First-principles data

Calculations on CaMg5Ni2O8 (space group I4/mmm) with DFT-r2SCAN yield a maximum magnetic moment on an individual atom of 1.57 Bohr magnetons, a spontaneous magnetization of 0.00 T and a magnetic energy difference ΔE = E_other − E_FM (lowest-energy other order) of -188.1 meV per magnetic atom.
When Cr2Se3 (R-3) is measured, the ordered moment is 2.6 μB (for Cr, 6.5 K, quoted from the magnetic structure study of Adachi et al.). Calculations on trigonal Cr₂Se₃ (chromium(III) selenide) (space group No. 163) with DFT-r2SCAN yield a maximum magnetic moment on an individual atom of 3.03 Bohr magnetons, a spontaneous magnetization of 0.68 T, a magnitude of the spin polarisation of the Fermi-level density of states of 100 % and a magnetic energy difference ΔE = E_other − E_FM (lowest-energy other order) of 15 meV per magnetic atom.
Calculations on tetragonal Ti₄O₅ (space group No. 87) with r2SCAN+U yield a maximum magnetic moment on an individual atom of 0.88 Bohr magnetons, a spontaneous magnetization of 0.00 T and a magnetic energy difference ΔE = E_other − E_FM (lowest-energy other order) of -231.4 meV per magnetic atom.
With DFT-PBEsol, we obtain for Ti3Mo18Re6Se32 (space group R3) a maximum magnetic moment on an individual atom of 0.39 Bohr magnetons, a spontaneous magnetization of 0.02 T, a magnitude of the spin polarisation of the Fermi-level density of states of 92 % and a magnetic energy difference ΔE = E_other − E_FM (lowest-energy other order) of 8 meV per magnetic atom.